Calculated properties

orthorhombic Y-Ti-Sn compound YTi₂Sn (Cmcm) by DFT (r2SCAN) → energy above the convex hull 1 meV/atom, crystal binding energy relative to isolated atoms 4.67 eV per atom, N(EF) 0.47 per eV per atom, unrenormalised electronic heat capacity coefficient 4.40 mJ/(mol K²), mass density 5.61 g/cm³, formation energy with SOC -0.485 eV per atom
tetragonal zinc platinum tantalum oxide ZnPtTaO₆ (P4₂nm) by DFT (r2SCAN) → energy above the convex hull 91 meV/atom, crystal binding energy relative to isolated atoms 5.28 eV per atom, N(EF) 0.30 per eV per atom, unrenormalised electronic heat capacity coefficient 6.39 mJ/(mol K²), mass density 8.86 g/cm³, formation energy with SOC -1.720 eV per atom
orthorhombic La-Mg-Zn compound La₃Mg₂Zn (Cmmm) by DFT (r2SCAN) → energy above the convex hull 11 meV/atom, crystal binding energy relative to isolated atoms 2.97 eV per atom, N(EF) 1.04 per eV per atom, unrenormalised electronic heat capacity coefficient 14.70 mJ/(mol K²), mass density 4.96 g/cm³
tetragonal Ti-Nb-Co compound Ti₂NbCo (P4/mmm) by DFT (r2SCAN) → energy above the convex hull 45 meV/atom, crystal binding energy relative to isolated atoms 5.29 eV per atom, N(EF) 0.75 per eV per atom, unrenormalised electronic heat capacity coefficient 7.12 mJ/(mol K²), mass density 6.63 g/cm³
monoclinic SiH₂ (P2₁/m) by r2SCAN+rVV10 → phonon entropy Sph(50 K) 6.3 J/(mol K), phonon entropy Sph(100 K) 14.7 J/(mol K), phonon entropy Sph(200 K) 29.4 J/(mol K), phonon entropy Sph(298 K) 42.6 J/(mol K), phonon entropy Sph(600 K) 75.0 J/(mol K), phonon entropy Sph(1000 K) 104.7 J/(mol K)
trigonal strontium aluminum zirconium oxide Sr₃Al₂ZrO₉ (P3̄m1) by DFT (r2SCAN) → energy above the convex hull 87 meV/atom, crystal binding energy relative to isolated atoms 6.00 eV per atom, N(EF) 0.31 per eV per atom, unrenormalised electronic heat capacity coefficient 10.8 mJ/(mol K²), mass density 5.09 g/cm³
rhombohedral Y-Pd-Cu-Zn compound YPd₄CuZn₂ (R3̄m) by DFT (r2SCAN) → energy above the convex hull 94 meV/atom, crystal binding energy relative to isolated atoms 3.98 eV per atom, N(EF) 0.42 per eV per atom, unrenormalised electronic heat capacity coefficient 7.92 mJ/(mol K²), mass density 9.27 g/cm³
rhombohedral calcium nitride Ca₃N (R3̄c) by r2SCAN+rVV10, harmonic → upper edge divided by lower edge of the lowest-frequency gap in the r2SCAN phonon spectrum (set to 1 without a gap) 1, r2SCAN ZPE 40.5 meV/atom, entropy of lattice vibrations at 298 K at the r2SCAN level 116.8 J/(mol K)
TlSbF4 (P21/c) by DFT (r2SCAN) → Cv (T = 50 K) 56.4 J/(mol K), Cv (T = 100 K) 89.4 J/(mol K), Cv (T = 200 K) 122.4 J/(mol K), Cv (T = 298 K) 135.0 J/(mol K), Cv (T = 600 K) 145.8 J/(mol K), Cv (T = 1000 K) 148.2 J/(mol K)
α-BaB₂O₄ by DFT (r2SCAN) → Cv (T = 50 K) 28.7 J/(mol K), Cv (T = 100 K) 56.0 J/(mol K), Cv (T = 200 K) 85.4 J/(mol K), Cv (T = 298 K) 106.4 J/(mol K), Cv (T = 600 K) 143.5 J/(mol K), Cv (T = 1000 K) 161.0 J/(mol K); vs measured: BaB2O4 (β, R3c): heat capacity 111 J/(mol K) (single crystal, 298 K)
VZn2Al8 (C2/m) by DFT (r2SCAN) → energy above the convex hull 62 meV/atom, crystal binding energy relative to isolated atoms 3.36 eV per atom, N(EF) 0.37 per eV per atom, unrenormalised electronic heat capacity coefficient 9.6 mJ/(mol K²), mass density 3.90 g/cm³
Hf5Pd (P4/mmm) by PBEsol+DMFT → γel 12.702 mJ/(mol K²)
amorphous WB (atomic ratio W:B = 79:21) by DFT (r2SCAN) (remark: a learned potential made the glass) → S_vib at T = 300 K 3.74 k_B per atom, zero-point energy per atom 42.0 meV/atom
cubic Ti-V-In compound TiV₂In (Fm3̄m), double counting: fixed, bands: pbesol, kelvin: 600 by PBEsol+DMFT at 600 K with a fixed double counting → percentage of magnetic-ion-derived states at the poorer edge of the DMFT gap Eg, reported as 0 if Eg is zero or set by a wide band 0.00 %, electronic heat capacity coefficient by DMFT 36.8 mJ/(mol K²)
monoclinic lead manganese oxide PbMnO₃ (P2/c) by r2SCAN+U+rVV10 → energy above the convex hull 132 meV/atom, N(EF) 0.11 per eV per atom, unrenormalised electronic heat capacity coefficient 1.25 mJ/(mol K²), mass density 7.29 g/cm³, formation energy with SOC -1.498 eV per atom
cubic silver titanium selenide Ag₃TiSe₄ (P4̄3m) by r2SCAN+rVV10 → energy above the convex hull 106 meV/atom, crystal binding energy relative to isolated atoms 3.61 eV per atom, N(EF) 0.61 per eV per atom, unrenormalised electronic heat capacity coefficient 11.44 mJ/(mol K²), mass density 4.91 g/cm³
monoclinic Ca₂N₂Br (C2/c) by DFT (r2SCAN) → energy above the convex hull 47 meV/atom, crystal binding energy relative to isolated atoms 4.28 eV per atom, N(EF) 0.26 per eV per atom, unrenormalised electronic heat capacity coefficient 3.10 mJ/(mol K²), mass density 3.46 g/cm³
tetragonal palladium indium silicide Pd₅InSi (P4/mmm) by DFT (r2SCAN) → energy above the convex hull 0.0 meV/atom, crystal binding energy relative to isolated atoms 4.55 eV per atom, N(EF) 0.27 per eV per atom, unrenormalised electronic heat capacity coefficient 4.48 mJ/(mol K²), mass density 10.23 g/cm³
Mg2Ge (Pnma) by PET-OMAD-S (machine-learned potential) → lowest Γ-point phonon frequency excluding acoustic modes (imaginary reported as negative) 52.40 1/cm, average linear thermal expansion coefficient at 300 K 22.76 ×10⁻⁶ K⁻¹, Grüneisen constant γ at 300 K 1.773, Cp at 300 K 72.60 J/(mol K), absolute entropy at 298.15 K 96.93 J/(mol K); vs measured: Mg2Ge (Fm-3m): linear thermal expansion coefficient 15 10⁻⁶/K (300 K), Grüneisen parameter 1.46 (polycrystal, 295 K, macroscopic value from thermal expansion and calorimetry), heat capacity 69.62 J/(mol K) (300 K), standard entropy 20.67 cal/(mol K) (298 K)
La5TiSe4 (I4/m) by PBEsol+DMFT → γel 89.37 mJ/(mol K²)
A15 Mo3Ge (Pm-3n) by PBEsol+DMFT → γel 5.372 mJ/(mol K²)
MgZnTe2 (I-42d) by r2SCAN+rVV10 → Cv (T = 50 K) 39.6 J/(mol K), Cv (T = 100 K) 69.2 J/(mol K), Cv (T = 200 K) 89.6 J/(mol K), Cv (T = 298 K) 94.8 J/(mol K), Cv (T = 600 K) 98.4 J/(mol K), Cv (T = 1000 K) 99.2 J/(mol K)
trigonal titanium niobium gallium nitride TiNb₃Ga₂N₂ (P3m1) by DFT (r2SCAN) → energy above the convex hull 100 meV/atom, crystal binding energy relative to isolated atoms 5.84 eV per atom, N(EF) 0.34 per eV per atom, unrenormalised electronic heat capacity coefficient 6.48 mJ/(mol K²), mass density 7.53 g/cm³
orthorhombic CdSnSbAs (I2₁2₁2₁) by r2SCAN+rVV10 → energy above the convex hull 21 meV/atom, crystal binding energy relative to isolated atoms 2.76 eV per atom, N(EF) 0.002 per eV per atom, unrenormalised electronic heat capacity coefficient 0.020 mJ/(mol K²), mass density 5.71 g/cm³, formation energy with SOC -0.096 eV per atom